Calculated properties

Calculations on ZnLa [Pm3̄m] with r²SCAN yield a cell volume per atom of 26.5 Å3/atom. When it is measured, the volume is 26.37 Å³/atom (diffraction).
Calculations on Ag₆Ca₃SrGe₂ [R3m] with r²SCAN (remark: without LO-TO splitting) yield a maximum zone-center phonon frequency (no LO-TO splitting) of 221 cm⁻¹.